[r2SCAN] Co3AlSi5 (C2/c): bulk modulus = 181 GPa
[r2SCAN] AcRhSiN (P4/nmm, No. 129): calculated Eg = 0.0 eV
[r2SCAN] Pd₂In₃ (P3̄m1, No. 164), +1.2% uniaxial strain along [0001]: min. optical phonon freq. at Γ (imag. as negative) = 90.47 1/cm
[r2SCAN] Y₄Ru₂Au (R3̄m, No. 166): ρλ along the worst axis = 23.8 ×10⁻¹⁶ Ω m²
[r2SCAN] ferrous metasilicate (Pbca, No. 61): calculated Eg = 1.0 eV
[r2SCAN] antimony(III) oxide (P2₁/c, No. 14): calculated smallest direct band-gap energy Eg,dir = 3.13 eV, calculated band gap including spin-orbit coupling = 2.79 eV; vs measured: Sb2O3 (Pccn): band gap 3.32 eV (powder, UV-Vis diffuse reflectance); Sb2O3 (senarmontite, Fd-3m): band gap 4.2 eV
[r2SCAN+rVV10] Ba₄Sb₃ (I4̄3d, No. 220): Ba 5p orbital occupancy per atom = 6.0, EF-referenced center of mass of the occupied Ba 5p partial DOS = -13.15 eV, Sb 5s orbital occupancy per atom = 1.8, EF-referenced center of mass of the occupied Sb 5s partial DOS = -7.65 eV, Sb 5p orbital occupancy per atom = 4.8, EF-referenced center of mass of the occupied Sb 5p partial DOS = -0.78 eV
[PBEsol] Pb₄GeTe₅ (I4, No. 79): conduction-band effective mass = 0.20 m₀
[HSE06] Ca₂MnTe₃ (Cmcm, No. 63): calculated Eg = 2.2 eV
[r2SCAN] yttrium(III) selenide (Fddd, No. 70): cell volume per atom = 29 Å³/atom
[r2SCAN] L10 AgAu (P4/mmm, No. 123): lattice-mismatch strain for the best symmetry-conserving match to a diamond(001) substrate = 12.8 %, MCIA on diamond(001) (strain ≤ 2%) = 82 Å², ε_misfit for the best simple lattice match to diamond(001) without symmetry breaking = 12.8 %, film strain on (001) diamond in the best-matching simple epitaxial relationship = 12.8 %
[r2SCAN] Ti₂CoIr₂PdAl₂ (P4̄m2, No. 115): cell volume per atom = 14 Å³/atom
[r2SCAN with HSE06 band edges] Cs₂LiAl₃F₁₂ (R3̄m, No. 166), Si on the Al site: trap level Et − Ev (+1/-1) = 7.58 eV, trap depth Ec − Et (+1/-1) = 2.03 eV
[r2SCAN] Ti₃VMn₂C (P4/mmm, No. 123) (remark: the magnetic order is undecided): magnetic moment = 0.1 μB/atom
[r2SCAN] MnFePd₆ (P4/mmm, No. 123): bare conduction-electron plasma energy Ep = 5.66 eV, minimum unscreened plasma energy over polarizations = 5.52 eV, lowest plasmon energy ħω_pl = 7.77 eV, −Re(ε)/Im(ε) at a wavelength of 633 nm = 0.36, absorptance averaged over the solar spectrum in the opaque limit = 34 %, visible transmittance T_vis at a film thickness of 10 nm = 20 %
[LDA] H2GaCl5 (P1): formation energy per atom = -1.1 eV per atom
[r2SCAN] Ga₂Al₂As₂O₉ (Pbam, No. 55): stiffness coefficient c11 = 160 GPa, stiffness coefficient c12 = 87.0 GPa, stiffness coefficient c13 = 65.4 GPa, stiffness coefficient c22 = 172 GPa, stiffness coefficient c23 = 73.2 GPa, stiffness coefficient c33 = 276 GPa
[HSE06] Ba3CdIrO6 (R-3c): largest sphere-integrated Ir moment magnitude = 0.51 μB
[Boltzmann equation in PET-MAD, on a structure that the potential relaxed and DFT didn't] BaSi4O9 (P-6c2), temperature: 300: average lattice thermal conductivity at 300 K from the Boltzmann transport equation with a machine-learned potential = 5.25 W/(m·K), lattice thermal conductivity along the most conductive direction at 300 K from the Boltzmann transport equation with a machine-learned potential = 8.59 W/(m·K), κL along the lowest-κ direction at 300 K (MLIP, BTE) = 3.57 W/(m·K), lattice thermal conductivity anisotropy ratio κ_max/κ_min at 300 K (BTE, machine-learned potential) = 2.40, average lattice thermal conductivity without isotope scattering at 300 K from the Boltzmann transport equation with a machine-learned interatomic potential = 5.34 W/(m·K), avg. phonon linewidth/frequency (300 K, BTE, ML potential) = 1.30 %
[r2SCAN + SOC] ZnInGaTe₂Se₂ (P1, No. 1), p-type transport: 600 K Seebeck coefficient when doped to 1e+18 carriers per cubic centimeter = 598 μV/K, 600 K Seebeck coefficient when doped to 1e+19 carriers per cubic centimeter = 402 μV/K, 600 K Seebeck coefficient when doped to 1e+20 carriers per cubic centimeter = 224 μV/K, 600 K Seebeck coefficient when doped to 1e+21 carriers per cubic centimeter = 96 μV/K
[r2SCAN+rVV10 with HSE06 band edges] Cmc21 Al4CO4(010) on Ibam SiSe2(010): valence band lineup (Al₄CO₄ measured from SiSe₂) = -1.34 eV, conduction band lineup (Al₄CO₄ measured from SiSe₂) = 1.21 eV
[PBEsol] WPt₆Ni (P4/mmm, No. 123): cell volume per atom = 15 Å³/atom
[r2SCAN] Mg₅Ag₆Zn (Immm, No. 71): g(EF) = 0.24 per eV per atom
[r2SCAN] ScTiCoNi (F-43m): reflectance at a wavelength of 450 nm = 44 %, reflectance at a wavelength of 550 nm = 47 %, reflectance at a wavelength of 633 nm = 50 %, reflectance at a wavelength of 650 nm = 51 %
[PBEsol] La₂ScTe₂S₂ (I4/mmm, No. 139), neutral N interstitial, 35-atom cell: DOS within ~0.4 eV of EF = 0.399 states/eV per atom
[rVV10] C3H5N3O8 (Cmc21) (remark: doubtful): conduction-band effective mass = 6.58 m₀
[r2SCAN] Ba₃Ga₃N₅ (C2/c, No. 15), (001) facet: E_surf = 0.8 J m-2
[r2SCAN] Y5PS4 (I4/m) (remark: metallic, and in good metals electrons carry most of the heat): Pugh's ratio B/G = 1.78, P-wave velocity VP = 6.02 km s⁻¹, shear wave velocity = 3.41 km s⁻¹, Debye sound velocity vD = 3.79 km s⁻¹, Debye temperature θD = 406 K, lower limit of lattice thermal conductivity = 0.92 W/(m·K)
[r2SCAN+rVV10] K₂TeSe₃ (P2₁/c, No. 14): density = 3.75 g cm⁻³, energy above the convex hull of competing phases = 11 meV/atom, cohesive energy per atom = 2.90 eV per atom
[r2SCAN+rVV10] TaAsO4 (C2/m): shortest As–O bond length = 1.72 Å, shortest Ta–O bond length = 1.93 Å
[r2SCAN+rVV10] Tl₂AsOF₅ (I4mm, No. 107): in-plane (ab) hole effective mass = 1.0 m₀, hole effective mass along the c axis = 11 m₀
[r2SCAN] Y₃Sc₄Se₈ (C2/m, No. 12): shortest Sc–Se bond length = 2.74 Å, shortest Y–Se bond length = 2.79 Å